Simulation summary

AlPd₂, (001)-oriented slab, about 15 Å thick
functional: PBEsol+DMFT
Sommerfeld coefficient γ: 3.609 mJ/(mol K²)

cubic Al₂Th (Fd3̄m)
functional: r2SCAN
energy above the hull (EAH): 58 meV per atom
energy of cohesion: 4.82 eV/atom
total DOS at the Fermi energy: 0.88 per eV per atom
γ_bare: 6.21 mJ/(mol K²)
density: 7.32 g/cm3
ΔEf with SOC: -0.452 eV/atom
experiment: Al2Th (AlB2 type, P6/mmm): density 6.85 g/cm³ (powder, X-ray density); Al2Th (P6/mmm): formation enthalpy -140 kJ/mol (298 K, direct synthesis calorimetry)

MnNi3Ge2 (P63/mmc)
functional: r2SCAN, harmonic
r2SCAN ratio of the top to the bottom of the first phonon gap (1 if gapless): 1
DFT-r2SCAN zero point energy: 32.1 meV per atom
vibrational entropy S_vib at 298 K (r2SCAN): 193.8 J/(mol K)

VMo2CrO6 (R3)
functional: PBEsol+DMFT
Sommerfeld coefficient γ: 15.67 mJ/(mol K²)